Simulation summary

Y3CuGa3Ge2 (space group P-62m) by DFT (r2SCAN) -> reflection dip wavelength λ_dip 550 nm, reflectance at the dip 50 %
ordered Ga0.875Al0.125As (space group F-43m) by HSE06 + spin-orbit coupling -> intrinsic Seebeck coefficient at 900 K -478 μV K⁻¹
CsSnCl3 (space group R3c) by r2SCAN+rVV10 -> cell volume per atom 34 Å^3/atom; vs measured: CsSnCl3 (Pm-3m): volume = 33.35 Å³/atom (diffraction)
Bi3O3S (space group R-3) by HSE06 + spin-orbit coupling -> Seebeck coefficient Sa of the undoped material at 300 K -19 μV K⁻¹, Seebeck coefficient Sa of the undoped material at 600 K -28 μV K⁻¹, Seebeck coefficient Sa of the undoped material at 900 K -28 μV K⁻¹, Seebeck tensor component Scc at 300 K without doping 56 μV K⁻¹, Seebeck tensor component Scc at 600 K without doping 72 μV K⁻¹, Seebeck tensor component Scc at 900 K without doping 78 μV K⁻¹
MgZn2Ga (space group Cmcm) by DFT (r2SCAN) -> g(EF) 0.18 per eV per atom
Li2Fe3(P2O7)2 (space group P21/c) by r2SCAN+U -> max. atomic-sphere spin moment ms 3.47 μ_B, splitting between spin-up and spin-down bands averaged over the top 1 eV of filled states 0.003 eV, splitting between spin-up and spin-down bands averaged over the bottom 1 eV of empty states 0.005 eV, energy by which the best altermagnetic configuration is favored over the best non-altermagnetic one 0.4 meV per magnetic atom
ErPt2Sn (space group P63/mmc) by DFT (r2SCAN) -> reflection dip wavelength λ_dip 460 nm, reflectance at the dip 32 %
AlSiP (space group P3m1), p-type carriers by HSE06 + spin-orbit coupling -> 600 K Seebeck coefficient when doped to 1e+18 carriers per cubic centimeter 618 μV K⁻¹, 600 K Seebeck coefficient when doped to 1e+19 carriers per cubic centimeter 420 μV K⁻¹, 600 K Seebeck coefficient when doped to 1e+20 carriers per cubic centimeter 230 μV K⁻¹, 600 K Seebeck coefficient when doped to 1e+21 carriers per cubic centimeter 83 μV K⁻¹